Computed values

r²SCAN gives CaPtGe in Pnma an elastic shear modulus of 39.6 GPa, a Young's modulus (Y) of 105 GPa, a lateral contraction ratio ν of 0.33, a volumetric mass density of 8.69 g cm⁻³, an incompressibility K of 98.3 GPa and an elastic anisotropy index Aᵁ of 0.38.

r²SCAN predicts that CrRh6Zn5 in Cmmm has an elastic shear modulus of 84.2 GPa, a Young's modulus (Y) of 221 GPa, a lateral contraction ratio ν of 0.31, a volumetric mass density of 10.4 g cm⁻³, an incompressibility K of 198 GPa and an elastic anisotropy index Aᵁ of 0.78.

r2SCAN+rVV10 gives CsTi9B12Sb6 in P-31m an elastic shear modulus of 36 GPa and a Young's modulus (Y) of 94 GPa.

r2SCAN+rVV10 gives Sr3AuN in Pm-3m an elastic shear modulus of 25.4 GPa, a Young's modulus (Y) of 64.6 GPa, a lateral contraction ratio ν of 0.27, a volumetric mass density of 5.82 g cm⁻³, an incompressibility K of 47.2 GPa and an elastic anisotropy index Aᵁ of 0.57.

r²SCAN gives YSi2 in C2/m an elastic shear modulus of 60.7 GPa, a Young's modulus (Y) of 150 GPa, a lateral contraction ratio ν of 0.23, a volumetric mass density of 4.06 g cm⁻³, an incompressibility K of 91.7 GPa and an elastic anisotropy index Aᵁ of 0.53. Measurements on YSi2 (phase not stated) find a density of 4.39 g/cm³.

r²SCAN gives SrCrO4 in I41/amd an elastic shear modulus of 20.5 GPa, a Young's modulus (Y) of 55.9 GPa, a lateral contraction ratio ν of 0.36, a volumetric mass density of 3.65 g cm⁻³, an incompressibility K of 65.2 GPa and an elastic anisotropy index Aᵁ of 17. Experiment gives SrCrO4 (monoclinic, P21/c) a density of 3.895 g/cm³ (288 K).

r2SCAN+rVV10 gives Ge2TeSe in R-3m an elastic shear modulus of 49 GPa and a Young's modulus (Y) of 114 GPa.

r²SCAN predicts that cubic SrZrO3 has an elastic shear modulus of 97.6 GPa, a Young's modulus (Y) of 245 GPa, a lateral contraction ratio ν of 0.25, a volumetric mass density of 5.28 g cm⁻³, an incompressibility K of 167 GPa and an elastic anisotropy index Aᵁ of 0.31. Experimentally, it has a density of 5.48 g/cm³ (cubic, theoretical density). Experimentally, SrZrO3 (Pnma) has a Poisson's ratio of 0.25 and a bulk modulus of 157 GPa (powder, quoted from McKnight et al. and Knight and Bull). Experimentally, SrZrO3 (perovskite, Pnma) has a Young's modulus of 170 GPa.

r²SCAN predicts that Hf2Pt9In in P4/mmm has an elastic shear modulus of 94.3 GPa, a Young's modulus (Y) of 250 GPa, a lateral contraction ratio ν of 0.32, a volumetric mass density of 19.1 g cm⁻³, an incompressibility K of 236 GPa and an elastic anisotropy index Aᵁ of 0.37.

r²SCAN gives Mn4AuC2As in P-6m2 an elastic shear modulus of 83.3 GPa, a Young's modulus (Y) of 214 GPa, a lateral contraction ratio ν of 0.28, a volumetric mass density of 9.06 g cm⁻³, an incompressibility K of 165 GPa and an elastic anisotropy index Aᵁ of 0.02.

r2SCAN+rVV10 predicts that YScSbTe in R3m has an elastic shear modulus of 38.8 GPa, a Young's modulus (Y) of 97.4 GPa, a lateral contraction ratio ν of 0.26, a volumetric mass density of 5.80 g cm⁻³, an incompressibility K of 66.6 GPa and an elastic anisotropy index Aᵁ of 0.44.

r²SCAN predicts that AgHg2BS4 in Pmn21 has an elastic shear modulus of 21.5 GPa, a Young's modulus (Y) of 58.3 GPa, a lateral contraction ratio ν of 0.36, a volumetric mass density of 6.46 g cm⁻³, an incompressibility K of 67.0 GPa and an elastic anisotropy index Aᵁ of 0.18.

r²SCAN predicts that Ti5ZnAl4 in P4/mmm has an elastic shear modulus of 77.4 GPa, a Young's modulus (Y) of 191 GPa, a lateral contraction ratio ν of 0.23, a volumetric mass density of 4.29 g cm⁻³, an incompressibility K of 119 GPa and an elastic anisotropy index Aᵁ of 0.94.

r²SCAN gives CaLaGe2 in Amm2 an elastic shear modulus of 39.6 GPa, a Young's modulus (Y) of 97.4 GPa, a lateral contraction ratio ν of 0.23, a volumetric mass density of 5.21 g cm⁻³, an incompressibility K of 59.8 GPa and an elastic anisotropy index Aᵁ of 0.27.

r2SCAN+U gives FeO2 in I-42d an elastic shear modulus of 18 GPa and a Young's modulus (Y) of 42 GPa.

r2SCAN+U gives CuCr(PO4)2 in P21/m an elastic shear modulus of 61.3 GPa, a Young's modulus (Y) of 146 GPa, a lateral contraction ratio ν of 0.19, a volumetric mass density of 3.99 g cm⁻³, an incompressibility K of 78.4 GPa and an elastic anisotropy index Aᵁ of 0.20.